Computed values

Crystal  Space group  Case  measured  Theory  Remark  Highest optical phonon frequency at Γ [cm^-1]
Li2B2O4(OH)4  P21/c  -  -  r2SCAN+rVV10  without LO-TO splitting  3588
LaCu2Zn4 intermetallic  I4/mmm, #139  -  -  MACE-MPA-0 (machine-learned potential)  without LO-TO splitting  196
full-Heusler NbFe2Al  -  +2% biaxial strain in the (110) plane  -  r2SCAN  without LO-TO splitting  350
palladium selenide Pd3Se2  R32, #155  -  -  r2SCAN  without LO-TO splitting  212
Ti5W  P-1  -  -  r2SCAN  without LO-TO splitting  245
L11 PtCu  -  +4.5% biaxial strain in the (11-20) plane, other dimensions held  -  MEAM (force field)  without LO-TO splitting  112
SrCaSeS  R3m, #160  -  -  r2SCAN+rVV10  without LO-TO splitting  239
MgNi6Si6  P6/mmm  -  -  r2SCAN  has imaginary modes; without LO-TO splitting  492
Ba2B2O5  P-1  -  -  r2SCAN  without LO-TO splitting  1426
Tl3TeBr  C2/m  +1.5% biaxial strain in the (100) plane  -  PBEsol  without LO-TO splitting  104
Sr4P2O  Cmce, #64  -  -  r2SCAN+rVV10  without LO-TO splitting  465
hafnium niobium oxide HfNbO4  C2/m, #12  -  -  PET-OMat-S (machine-learned potential)  without LO-TO splitting  817
scheelite-type calcium molybdate  I4_1/a, #88  +2% biaxial strain in the (001) plane, other dimensions held  unstrained CaMoO4 (scheelite, I41/a): highest zone-centre phonon 880 cm⁻¹ (powder, Raman)  PBEsol  without LO-TO splitting  869
lanthanum palladium silicide LaPdSi  I4_1md, #109  -  -  PBEsol  without LO-TO splitting  324
cobalt nickel tin germanide Co2Ni2SnGe  Pmc2_1, #26  -  -  PET-OMat-S (machine-learned potential)  without LO-TO splitting  272
BaAg3Ga intermetallic  I4mm, #107  -  -  PBEsol  without LO-TO splitting  177
lanthanum platinum telluride La2PtTe  R-3m, #166  -  -  HSE03  without LO-TO splitting  141
TaWSe3Te  P3m1, #156  -  -  rVV10  without LO-TO splitting  273
Ti6TaCo5 intermetallic  Immm, #71  -  -  PET-OMat-S (machine-learned potential)  without LO-TO splitting  291
Mg2CoSn intermetallic  P6_3/mmc, #194  -  -  PBEsol  without LO-TO splitting  289
Hf2Ni2Au  P4/mbm  -  -  SevenNet-l3i5 (machine-learned potential)  without LO-TO splitting  265
TaPd2  Immm  +1.2% biaxial strain in the (001) plane  -  r2SCAN  without LO-TO splitting  206
cerium osmium silicide CeOsSi  P4/nmm, #129  -  -  r2SCAN  without LO-TO splitting  354
calcium lutetium oxide CaLu2O4  Pnma, #62  -  -  r2SCAN  without LO-TO splitting  664
In2AlGaNAs3  Cm, #8  -  -  r2SCAN  without LO-TO splitting  601
Sr2Mg2ZnIn3Si4  Cm, #8  -  -  PBEsol  without LO-TO splitting  262
TaTe2 (tantalum ditelluride)  R3m, #160  -  -  LDA  without LO-TO splitting  201
In2SnMoO8  Cmmm  -  -  r2SCAN  has imaginary modes; without LO-TO splitting  803
In3GaAsPSb2  Cm  -1.5% biaxial strain in the (001) plane, other dimensions held  -  PET-OMAD-S (machine-learned potential)  without LO-TO splitting  341
Ga6P2As3Sb  P-4m2, #115  +1% biaxial strain in the (001) plane  -  HSE06  without LO-TO splitting  358
Y4PdZn  P4/mmm  -  -  r2SCAN  without LO-TO splitting  158
Ti2CSi MAX phase  -  +1% biaxial strain in the (0001) plane  -  PET-MAD-S 1.6 (machine-learned potential)  without LO-TO splitting  584